DFT results

crystal, space group, case, theory, result, observed
D022 NbPd3, I4/mmm, -, WC, average volume per atom 15.1 Å³/atom, volume 15.01 Å³/atom (diffraction)
LiZrOsSn, F-43m, -, PBEsol with the coupling to phonons, linear specific heat coefficient 17.72 mJ/(mol K²), -
Fe2MnSi, Fm-3m, "double counting: fixed, kelvin: 600", PBEsol+DMFT at 600 K with a fixed double counting, "smaller of the magnetic-ion shares of the valence and conduction band edge states in DMFT, taken as 0 when no gap exists or a wide band sets it 0.0 %", -
As2O3, Fdd2, -, HSE06 hybrid DFT, calculated direct gap Eg^dir 4.84 eV, "As2O3 (monoclinic, P21/c): band gap 4.0 eV"